DFT results

When AgMg5O6 (space group C2/m) is calculated with DFT (r2SCAN), the volume is 9.9 Å³/atom.

When Mg4VO5 (space group R-3m) is calculated with r²SCANh, the volume is 9.3 Å³/atom.

When orthorhombic CrCuCoS₄ (space group P222) is calculated with rVV10, the volume is 20.1 Å³/atom.

We ran r²SCAN+rVV10 on CsSc3Sb2Te2 (space group R-3m) and found that its volume is 29.9 Å³/atom.

We ran HSE06+D3 on trigonal CdAt₂ (space group P3̄m1) and found that its volume is 39.6 Å³/atom.

When orthorhombic InCu₂Li₆ (space group Immm) is calculated with hybrid DFT (HSE06), the volume is 15.9 Å³/atom.

We ran r²SCAN+rVV10 on orthorhombic ordered Ga₀.₅Al₀.₅As (space group Pca2₁) and found that its volume is 22.6 Å³/atom.

We ran r²SCAN+rVV10 on monoclinic In₃CuSb₂Te₂ (space group Cm) and found that its volume is 32.2 Å³/atom.

We ran hybrid DFT (HSE06) on SnSi (space group Cm) and found that its volume is 26.9 Å³/atom.

We ran DFT (r2SCAN) on 2H-NbSe2 (space group P63/mmc) and found that its volume is 23.5 Å³/atom. When it is measured, the volume is 21.44 Å³/atom (diffraction).

When tetragonal CuAg₅ (space group P4/mmm) is calculated with PET-OMAD-S (machine-learned potential), the volume is 15.7 Å³/atom.

When trigonal AgRbSiF₆ (space group P312) is calculated with SevenNet-0+D3(BJ) (machine-learned potential), the volume is 17.2 Å³/atom.

We ran PET-OMat-S (machine-learned potential) on BaLuP2O8 (space group P-3m1) and found that its volume is 16.1 Å³/atom.

When FePdAu2 (space group P4/mmm) is calculated with DFT (r2SCAN), the volume is 15.7 Å³/atom.

We ran DFT (PBEsol) on Lu6O3N2 (space group C2/m) and found that its volume is 14.0 Å³/atom.

We ran DFT (PBEsol) on Ni2CuIn (space group P4/mmm) and found that its volume is 12.8 Å³/atom.